We ran r2SCAN+rVV10, harmonic, at constant volume on lead metagermanate (PbGeO3) [R-3] and found that its harmonic phonon specific heat Cph at 298 K using the r2SCAN functional is 94.0 J/(mol K).
When Nb2BN [Cmcm] is calculated with PBEsol, quasi-harmonic to first order, at constant pressure, the PBEsol specific heat at constant pressure at 300 K is 76.0 J/(mol K).
We ran PBEsol, harmonic, at constant volume on TaN [P63/mmc] and found that its PBEsol harmonic phonon heat capacity CV at 298 K is 37.4 J/(mol K). When TaN (phase not stated) is measured, the heat capacity is 42.1 J/(mol K) (298 K).
When Tm2Cd6Zn [C2/m] is calculated with PBEsol, quasi-harmonic to first order, at constant pressure, with the electrons' part, if any, the PBEsol specific heat at constant pressure at 300 K is 230.4 J/(mol K).
We ran PBEsol, quasi-harmonic to first order, at constant pressure, with the electrons' part, if any on ErZnGa [P6_3mc] and found that its PBEsol specific heat at constant pressure at 300 K is 73.5 J/(mol K).
When hcp yttrium (Y) [P6_3/mmc] (at 4 GPa) is calculated with PET-OMAD-S (machine-learned potential), the wavenumber of the lowest-lying optical phonon at the Brillouin zone centre (negative if imaginary) is 94.74 1/cm, the average linear CTE at 300 K is 7.571 ppm/°C, the Grüneisen parameter at 300 K is 0.746, the constant-pressure heat capacity (Cp) at 300 K is 24.49 J/(mol K) and the third-law entropy at 298.15 K is 43.43 J/(mol K). Experimentally, Y (P63/mmc) at ambient pressure has a Grüneisen parameter of 1, a heat capacity of 26.43 J/(mol K) (293 K) and a standard entropy of 44.4 J/(mol K) (298.15 K, evaluated compilation). Experimentally, Y (hcp, P63/mmc) at ambient pressure has a linear thermal expansion coefficient of 10.6 10⁻⁶/K (298 K).
We ran DFT-PBEsol on marcasite-type ruthenium diarsenide (RuAs2) [Pnnm] and found that its wavenumber of the lowest-lying optical phonon at the Brillouin zone centre (negative if imaginary) is 128.6 1/cm, its average linear CTE at 300 K is 6.273 ppm/°C, its Grüneisen parameter at 300 K is 1.378, its constant-pressure heat capacity (Cp) at 300 K is 68.97 J/(mol K) and its third-law entropy at 298.15 K is 81.60 J/(mol K).
We ran harmonic phonons (r2SCAN, with PBE+U's Born charges) on Ca4MnO6 [R-3c] (element: Ca) and found that its r2SCAN ratio of the top to the bottom of the first phonon gap (1 if gapless) is 1, its r2SCAN-calculated energy of zero-point motion is 61.9 meV/atom, its lattice vibrational entropy (r2SCAN, T = 298 K) is 206 J/(mol K), its harmonic phonon specific heat Cph at 298 K using the r2SCAN functional is 218 J/(mol K), its r2SCAN Ca-projected mean phonon frequency ⟨ω⟩ is 229 1/cm and its ⟨F⟩_Ca (r²SCAN) is 144 N/m.